Calculated properties

PBEsol gives ordered Mg0.5Hg0.5S [I-42d, no. 122] an incompressibility of 59 GPa.
PET-OMat-S (machine-learned potential) predicts that NbWIr6 [P-6m2, no. 187] has an incompressibility of 313 GPa.
r²SCAN+rVV10 gives La5S7 [C2/m] an incompressibility of 72 GPa.
r²SCAN+rVV10 gives C2H2AgClN2S2 [P212121] an incompressibility of 21 GPa.
MACE-MPA-0 (machine-learned potential) gives Cu2ZnGeSTe3 [Cm, no. 8] an incompressibility of 48 GPa.
r2SCAN gives Ca3Hf3MoN8 [R-3m] an incompressibility of 171 GPa.
PET-OMAD-S+D3(BJ) (machine-learned potential) predicts that TeS [C2] (remark: doubtful: it relaxed to a cell whose proportions differ from the given one's by over 8%) has an incompressibility of 33 GPa.
r²SCAN+rVV10 gives Bi4InTe7 [P-3m1, no. 164] an incompressibility of 32 GPa.
r²SCAN0 gives rhombohedral Sb2Te3 an incompressibility of 22 GPa. When it is measured, the bulk modulus is 30.2 GPa (powder, high-pressure X-ray diffraction).
PBEsol predicts that marcasite-type MnSb2 [Pnnm] has an incompressibility of 80 GPa.
PET-OMat-S (machine-learned potential) predicts that TaNb2Mo3 [Cmmm, no. 65] has an incompressibility of 215 GPa.
PBEsol gives Ba5N2S2 [C2/m, no. 12] an incompressibility of 41 GPa.
r2SCAN gives Sc4PtAu2Zn [R-3m, no. 166] an incompressibility of 112 GPa.
r2SCAN gives MnNi4Zn3 [R-3m, no. 166] an incompressibility of 164 GPa.
r2SCAN gives Ca3Pt4Cd8 [Fm-3m, no. 225] an incompressibility of 87 GPa.
PBEsol predicts that Ag2HgCl2Br2 [C2, no. 5] has an incompressibility of 10 GPa.